Calculated properties

formula	space group	system	method	remark	volume per atom [Å³/atom]	experiment
BaSrCuAs2	Cmc21	-	rev-vdW-DF2	-	28.2	-
TaIrCo$_{6}$ intermetallic	P4/mmm	-	SOGGA	-	11.3	-
Br$_{2}$Cl$_{2}$I$_{2}$Rb$_{2}$Te	C2/m	-	PET-OMAD-S+D3(BJ) (machine-learned potential)	-	32.7	-
CsCl-type AlRu	-	-1.6% (110) biaxial strain	DFT (PBEsol)	-	12.9	unstrained AlRu (Pm-3m): volume = 13.39 Å³/atom (diffraction)
tantalum arsenide Ta$_{3}$As	C2/c	-	r2SCAN meta-GGA	-	17.1	volume = 17.00 Å³/atom (diffraction)
Ta$_{3}$Ni$_{4}$ intermetallic	I4/mmm	-0.8% (110) biaxial strain	EAM (force field)	doubtful: it relaxed to a cell whose proportions differ from the given one's by over 8%	13.4	-
ZrTi$_{2}$ZnIn$_{2}$ intermetallic	I4/mmm	-	BEEF-vdW	-	19.2	-
KPrSnSe3	P3m1	-	r2SCAN+rVV10	-	30.1	-
gallium chromium oxide Ga$_{2}$CrO$_{5}$	P$\bar{1}$	-	r2SCAN+U	-	10.7	-
LaAgSi2	Cmcm	-	r2SCAN meta-GGA	-	20.5	-
Ca$_{2}$IN	P6$_{3}$/mmc	+2% (10$\bar{1}$0) biaxial strain	mBEEF	-	24.1	-
SmLuS3	Cmcm	-	r2SCAN meta-GGA	-	22.6	-
indium aluminum phosphide InAl$_{6}$P$_{7}$	R3m	-	SevenNet-l3i5 (machine-learned potential)	-	21.5	-
Cu2MoO4	I41/amd	-	r2SCAN+U	-	14.5	-
body-centered tetragonal NbO$_{2}$	I4$_{1}$/a	-	HSE06 hybrid DFT	-	11.6	volume = 11.68 Å³/atom (diffraction)
aluminum gallium lead bromide AlGaPbBr$_{6}$	R3	-	rev-vdW-DF2	-	33.4	-
tantalum tungsten rhenium antimonide Ta$_{7}$W$_{2}$ReSb$_{2}$	P$\bar{4}$m2	-	r2SCAN+rVV10	-	17.4	-
Ca2Pt4CuAl3	P-4m2	-	r2SCAN meta-GGA	-	18.2	-
PdCuAg$_{2}$ intermetallic	P4/mmm	-	r2SCAN meta-GGA	-	15.2	-
copper vanadium oxide Cu$_{3}$VO$_{4}$	C2	nonmagnetic calculation	r2SCAN+U	-	11.7	-
bcc Ar	Im-3m	-	HSE06+D3	doubtful: two programs disagree under rVV10	42.8	-
scandium molybdenum oxide Sc$_{6}$MoO$_{12}$	R$\bar{3}$	-	r2SCAN meta-GGA	-	11.3	-
molybdenum technetium silicide MoTc$_{4}$Si$_{3}$	Cmcm	-	r2SCAN meta-GGA	-	13.6	-
ScAlN2	C2/m	-1% uniaxial strain along [100]	PET-OMAD-S (machine-learned potential)	-	9.7	-